Computed values

[revPBE] CaZn2P2 in P-3m1: volume per atom = 19.9 A^3/atom; vs measured: volume 19.31 Å³/atom (diffraction)
[r2SCAN+rVV10] PdMgLaSi2 in P4/nmm: volume per atom = 19.9 A^3/atom
[PBEsol+DMFT at 600 K with a fixed double counting, paramagnetic] Ru4Mn2BaO11 in C2/c, double counting: fixed, bands: pbesol, kelvin: 600: paramagnetic DMFT band gap = 0.0 eV, largest persistent on-site moment along one axis in the paramagnetic DMFT solution = 4.54 μB, maximum root-mean-square z component of the instantaneous local moment in DMFT = 4.60 μB
[rev-vdW-DF2] LaPtGe2Sn in I4mm: electronic DOS in a window of about ±0.2 eV centered on the Fermi energy = 0.284 states/eV per atom
[r2SCAN] GaSc4N3 in P63/mmc, W-on-Sc substitution (W_Sc) (3-fold site), with 3.12% tungsten: cell length a = 3.196 Å, lattice parameter c = 24.24 Å, average of the 3 shortest interatomic distances from the doping site = 2.130 Å, atomic volume change ΔΩ/Ω0 = -0.961 %
[HSE06+BSE] ilmenite-type LiNbO3 in R-3: electron–hole binding energy of the lowest direct excitonic state = 1.011 eV, spectral position of the lowest-energy bright exciton = 4.619 eV, n(589 nm) with excitonic effects = 2.197; vs measured: LiNbO3 (R3c): refractive index 2.15 (at 1300 nm)
[r2SCAN] CaCs2H4 in I4/mmm, for T = 300 K: size of cubic forces relative to harmonic forces in per cent for classical thermal motion = 24, percentage share of four-phonon interactions in the scattering of heat-conducting phonons = 12, coherence contribution to lattice thermal conductivity in percent = 5
[r2SCAN] Au2Cu9Ni in P-1: ρλ product along the least favorable axis = 11.5 ×10⁻¹⁶ Ω m²